anhydrite (CaSO4): calculated and measured properties

Cohesive energy
- calculated, r²SCAN+rVV10: 5.23 eV/atom
- calculated, DFT (r2SCAN): 5.13 eV/atom
- lab: 2887.8 kJ/mol, or 4.9883 eV per atom (298 K, standard enthalpy of atomisation)

Longitudinal speed of sound
- calculated, DFT (r2SCAN): 6.19 km/s
- calculated, DFT-PBEsol: 6.027 km/s
- lab: 5640 m/s, or 5.64 km/s (anhydrite)
- lab: 5.63 km/s (from the bulk and shear moduli)
- lab: 5.631 km/s (295 K, Voigt-Reuss-Hill average of measured elastic constants)

Entropy at 300 K
- calculated, DFT-PBEsol: 109.1 J/(K mol CaSO4)
- lab: 107 J/(mol K) (standard entropy, orthorhombic)
- lab: 106.7 J/(mol K) (standard entropy, insoluble form, 298 K)
- lab: 106.5 J/(mol K) (standard entropy, anhydrite, 298 K)
- lab: 106.69 J/(mol K) (standard entropy, anhydrite (insoluble))